DFT results

Compound  Space group  System  Functional  Remark  Result  measured
Ba3La2Sb4  C2/c  -  r²SCAN  -  ρ 5.66 g/cm³; decomposition energy (negative if stable) 32 meV/atom; cohesive energy (E_coh) 4.08 eV/atom  -
MgAu₂SiTe₄  I4̄2m, #121  -  HSE  -  volume 30.6 A^3/atom  -
junction between InAs and Ga₀.₈₇₅In₀.₁₂₅Sb on GaSb(001)  -  -  HSE06 + spin-orbit coupling  -  CBO (Ga0.875In0.125Sb − InAs) 0.807 eV; VBO (InAs − Ga0.875In0.125Sb) -0.616 eV; calculated bandgap of InAs 0.263 eV; calculated bandgap of Ga0.875In0.125Sb 0.453 eV  -
FeC₆Ge₂N₆  P3̄, #147  at a pressure of 1 GPa  HSE06+BSE  doubtful: the cells may differ in a second way, such as a distortion that only some of them made, so their differences needn't come from the stated change  EX (lowest bright state) 4.305 eV; real part of the complex refractive index at 589 nm with excitonic effects 2.193  -
Ga2AlInAs3Sb  Cm  -  GGA-PBEsol  -  wavenumber of the lowest-lying optical phonon at the Brillouin zone centre (negative if imaginary) 58.21 cm⁻¹  -
manganese tin selenide MnSn₅Se₆  C2/m, #12  -  r²SCAN+rVV10  -  magnetic moment per atom 0.00 μB/atom  -
MgSb2  Immm  -  HSE  -  calculated energy gap 0.00 eV  -
intermetallic Zr₂Pd₉Ag  P4/mmm, #123  -  r²SCAN  -  mean Bader charge on zirconium atoms 1.82 e; mean Bader charge on palladium atoms -0.42 e; mean Bader charge on silver atoms 0.10 e  -
intermetallic TiPt₈  I4/mmm, #139  uniaxially strained by +0.5% along [001]  GGA-PBEsol  -  volume 14.9 A^3/atom  unstrained TiPt8 (I4/mmm): volume = 14.96 Å³/atom (diffraction)
intermetallic Ta₂Au  I4/mmm, #139  -  r²SCAN  -  cell length a 2.822 Å; c-axis length 13.27 Å; ρ 17.57 g/cm³; average nearest-neighbor distance 2.822 Å  -
intermetallic La₆NiAl₂  P6̄2m, #189  -  r²SCAN  -  PDOS(EF) of lanthanum 5d orbitals per eV per atom of La 0.87; PDOS(EF) of lanthanum 4f orbitals per eV per atom of La 0.11; PDOS(EF) of nickel 3d orbitals per eV per atom of Ni 0.13; PDOS(EF) of aluminum 3p orbitals per eV per atom of Al 0.53  -
KBaBi₂MnFe₃O₁₀  Imm2, #44  -  r²SCAN  -  ρ 6.82 g/cm³; cohesive energy (E_coh) 4.74 eV/atom  -
BaCa2SbAs  P4mm  -  r²SCAN+rVV10 and r²SCAN  -  maximum thickness-shear-mode (TSM) coupling coefficient k² 9.3 %; largest effective e31 of a substrate-clamped film 0.56 C/m2; maximum energy harvesting figure of merit 3.1 GPa  -
thallium iron iodide TlFeI₃  Pnma, #62  -  r²SCAN+U+rVV10  -  first-order pressure coefficient of the electronic gap -102 meV/GPa; calculated dE_g/d ln V 2.40 eV; calculated volume deformation potential of the minimum direct band gap 2.34 eV; d ln μ/d ln V of the magnetic moment μ 0.03; bulk modulus (K) 23.6 GPa  -
potassium strontium iodide KSrI₃  Cmcm, #63  at a pressure of 8 GPa  TASK  -  calculated minimum vertical band gap 5.103 eV  -
intermetallic NiAgGaAl  F4̄3m, #216  -  HSE  doubtful: it includes the strain energy of another functional's geometry  E_f -0.18 eV/atom  -
sodium copper mercury chloride Na₂CuHgCl₆  P1, #1  -  r²SCAN+U+rVV10  -  mean Bader charge on sodium atoms 0.88 e; mean Bader charge on copper atoms 1.01 e; mean Bader charge on mercury atoms 0.92 e; mean Bader charge on chlorine atoms -0.62 e  -
intermetallic LaMg₂Ag₂Sn₂  R3̄m, #166  -  r²SCAN  -  DOS at the Fermi level (SOC included) 0.29 per eV per atom  -
Sc5Co4Ga  P4/mmm  (110) surface, 8.8 Å film  GGA-PBEsol  -  vacuum work function 3.89 eV  -
Sc3Ge2S  Immm  -  r²SCAN  -  PDOS(EF) of scandium 3d orbitals per eV per atom of Sc 0.43; PDOS(EF) of germanium 4s orbitals per eV per atom of Ge 0.005; PDOS(EF) of germanium 4p orbitals per eV per atom of Ge 0.54; PDOS(EF) of sulfur 3p orbitals per eV per atom of S 0.058  -
junction between Ga0.4375Al0.5625Sb and GaSb0.9375As0.0625 on GaSb0.9375As0.0625(001)  -  -  HSE06 + spin-orbit coupling  -  CBO (GaSb0.9375As0.0625 − Ga0.4375Al0.5625Sb) -0.457 eV; VBO (Ga0.4375Al0.5625Sb − GaSb0.9375As0.0625) -0.202 eV; calculated bandgap of Ga0.4375Al0.5625Sb 1.22 eV; calculated bandgap of GaSb0.9375As0.0625 0.561 eV  -
Ti2Ru3As2  R3m  -  r²SCAN  -  clamped-ion dielectric permittivity ε(∞) 26.4; lattice contribution to the permittivity ε_latt 25.9; refractive index n 5.14; double refraction 0.089; sub-gap reflectivity R 0.454; electronic polarizability 22.5 Å³ per formula unit  -
Zr₂InC MAX phase  P6₃/mmc, #194  r2SCAN-optimized structure  RPA  -  bulk modulus B0 131 GPa  bulk modulus = 127 GPa (211 MAX phase, hexagonal, powder, high-pressure XRD in DAC)
NaAcPo2  R-3m  -  HSE  -  calculated lowest direct bandgap 2.29 eV; calculated electronic band gap Eg with SOC included 1.18 eV; calculated smallest direct gap including spin–orbit coupling (SOC) 1.54 eV  -
lanthanum yttrium manganese silicide LaYMn₂Si₂  P4mm, #99  -  r²SCAN + spin-orbit coupling  -  MCA constant 1.23 MJ/m³; magnetocrystalline anisotropy (MCA) 0.48 meV per magnetic atom  -
ordered AlAs₀.₅Sb₀.₅  I4̄2d, #122  -1.2% equibiaxial strain in (001)  DD-r²SCANH  -  calculated energy gap 1.92 eV  -
C17H15BrN2O3  P-1  -  r²SCAN+rVV10  -  me* 9.20 m0  -
rubidium gallium oxide Rb₃GaO₃  C2/m, #12  -  r²SCANh  -  calculated lowest direct bandgap 3.97 eV; calculated electronic band gap Eg with SOC included 3.97 eV; ρ 4.46 g/cm³; decomposition energy (negative if stable) -29 meV/atom  -
K₂ZrGe₂O₇  C2/c, #15  point defect Hᵢ, optimal growth conditions for forming the defect  r²SCAN with HSE06 band edges  -  formation energy (charge +1, Fermi level at VBM) -2.67 eV; formation energy (charge 0, Fermi level at VBM) 2.34 eV; formation energy (charge -1, Fermi level at VBM) 5.94 eV  -
PbPt(SO₄)₂  C2/m, #12  -  r²SCAN shifted to the HSE06 gap  -  energy at which direct absorption first reaches 1 per micrometre 5.61 eV; calculated offset of the absorption onset above the band gap 1.91 eV; energy at which direct absorption first reaches 10 per micrometre 5.93 eV; 589 nm absorption coefficient due to k-conserving transitions 0.00 per μm; theoretical maximum power conversion efficiency of a 0.5 μm thick solar cell from direct absorption 0.0 %  -
intermetallic TiWRu₄Al₂  P4/mmm, #123  -  HSE  -  calculated energy gap 0.00 eV  -
lithium cerium bromide LiCeBr₅  C2/c, #15  -  r²SCAN + spin-orbit coupling  -  valence-band spin splitting 0.00 meV; VB spin-splitting coefficient α 0.00 eV Å; conduction-band spin splitting 0.00 meV; spin-splitting coefficient α for conduction electrons 0.00 eV Å  -